First-principles data

1. sodium orthotantalate (Na3TaO4) (C2/m, monoclinic), gap: HSE06, wavelength: 589, thickness: 500: r2SCAN with independent particles and HSE06's gap polarization-dependent absorption edge shift 0.54 eV, absorption coefficient at 589 nm 0.00 per μm, high-frequency dielectric constant ε∞ in the independent-particle approximation 2.84, Abbe's number 41.0
2. Th3NpO8 (R-3m, rhombohedral): DFT-r2SCAN (remark: the magnetic order is undecided) largest atomic magnetic moment 2.67 μB, μ0M 0.20 T, energetic preference for ferromagnetism over the lowest-lying alternative ordering 0.0 meV per magnetic atom
3. lead indium tantalate (Pb2InTaO6) (Pmm2, orthorhombic): LDA+U calculated energy band gap 2.48 eV
4. PtCOCl2 (P21/c, monoclinic): r2SCAN+D4 V/N 23.6 Å³ per atom [expt.: PtCOCl2 (P42/m): volume = 22.04 Å³/atom (diffraction)]
5. KSbS2 (R-3m, rhombohedral): DFT-HSE06 calculated smallest valence-to-conduction band separation at the same k-point 1.97 eV [expt.: KSbS2 (C2/c): band gap = 1.67 eV (polycrystal, 300 K, database entry flagged as not calculated)]
6. iron vanadate (FeVO4) (P21/c, monoclinic): r2SCAN+U heat of formation -2.05 eV atom⁻¹ [expt.: FeVO4 (P-1): formation enthalpy = -277.72 kcal/mol (298 K)]
7. TiWGe2 (P4mm, tetragonal): DFT-PBEsol N(E) within ~0.2 eV of EF 0.510 states/eV per atom, average electron speed at the Fermi level 4.872 10⁵ m/s, GH 93.86 GPa, VRH-averaged elastic modulus E 238.4 GPa, c11 262.2 GPa, c12 111.3 GPa
8. Sr2PtH4 (I4/mmm, tetragonal): DFT-PBEsol ρ(300 K) 30.5 μΩ cm
9. SnS with 10^18.4 sodium dopant atoms per cubic centimetre, synthesized at 370 °C with the anion share set to 1: HSE (33% exact exchange) defect energies in mass action log₁₀(p/cm⁻³) 18.64, compensating charge density (log10 of the value in cm⁻³) 12.12, dopant supersaturation -0.213 eV
10. 2H-SiC (P63mc): G0W0 from r2SCAN lowest direct QP gap from one-shot GW starting from r2SCAN 5.40 eV, minimum direct gap minus fundamental gap from G0W0 on top of r2SCAN 1.89 eV [expt.: SiC (3C, F-43m): smallest direct gap = 5.8 eV (X5v-X1c critical point transition, assigned with band calculation, reflectivity)]
11. CaEuPt2 (Cmcm, orthorhombic): DFT-r2SCAN heat of formation -0.96 eV atom⁻¹
12. VNbCP (R3m, rhombohedral): MACE-MPA-0 (machine-learned potential) V/N 12.6 Å³ per atom